DFT results

Q: What does DFT (PBEsol) give for V2Nb7 in C2/m (at 2 GPa)?
A: The elastic Debye temperature is 252.7 K.

Q: What does DFT (r2SCAN) give for thallous tetrafluoroborate in Pnma, no. 62?
A: The electrons per atom (filled shells, Tl 6s) is 1.9, the band centre from the valence band top (filled shells, Tl 6s) is -0.95 eV, the electrons per atom (filled shells, Tl 6p) is 0.3, the band centre from the valence band top (filled shells, Tl 6p) is -3.38 eV, the electrons per atom (filled shells, B 2p) is 0.8 and the band centre from the valence band top (filled shells, B 2p) is -5.36 eV.

Task: estimate the DFT (r2SCAN) result for Ta<sub>3</sub>Rh<sub>4</sub>Cu in Pmma, no. 51.
Answer: states at the Fermi level per eV per atom of its element (Ta 5d) 0.78, states at the Fermi level per eV per atom of its element (Rh 4d) 0.40 and states at the Fermi level per eV per atom of its element (Cu 3d) 0.13

Task: estimate the DFT (r2SCAN) result for ZrPdP in P-62m, no. 189.
Answer: states at the Fermi level per eV per atom of its element (Zr 4d) 1.41, states at the Fermi level per eV per atom of its element (Pd 4d) 0.27 and states at the Fermi level per eV per atom of its element (P 3p) 0.092

Q: What does DFT (r2SCAN) give for Nb<sub>2</sub>Co<sub>2</sub>GaSb in I-42d, no. 122?
A: The highest polar longitudinal frequency is 329 cm-1.

Q: What does DFT (r2SCAN) give for Y<sub>7</sub>ScO<sub>12</sub> in C2/c, no. 15 (remark: without LO-TO splitting)?
A: The highest zone-center phonon frequency is 601 cm⁻¹.

Q: What does BLYP give for chalcopyrite silver indium ditelluride?
A: The formation energy is -0.37 eV per atom.
Measurements on AgInTe2 (I-42d) find a formation enthalpy of -115 kJ/mol, or -0.298 eV per atom (at 298 K, by electromotive force measurements).

Q: What does DFT (r2SCAN) give for Ir3Rh5 in P4/mmm?
A: The volume is 14.0 Å³ per atom.

Q: What does HISS give for Cu<sub>3</sub>Ga in Fm-3m, no. 225?
A: The lowest optical phonon at the zone centre (negative if imaginary) is 151.7 cm⁻¹.

Task: estimate the DFT (r2SCAN) result for Y<sub>5</sub>HfRh<sub>6</sub> in Immm, no. 71.
Answer: resistivity times mean free path along worst axis 14.2 ×10⁻¹⁶ Ω m²

Task: estimate the hybrid DFT (HSE06) result for C<sub>3</sub>H<sub>4</sub>N<sub>2</sub>S in Pbca, no. 61.
Answer: theoretical band gap 4.27 eV

Q: What does DFT (r2SCAN) give for La<sub>5</sub>CoGa in C2/c, no. 15?
A: The field gradient Vzz (Co) is 12.8 ×10²¹ V/m², the field gradient's asymmetry (Co) is 0.16, the quadrupole coupling size (Co) is 130 MHz, the highest NQR line (Co) is 27.7 MHz, the field gradient Vzz (Ga) is 3.77 ×10²¹ V/m² and the field gradient's asymmetry (Ga) is 0.27.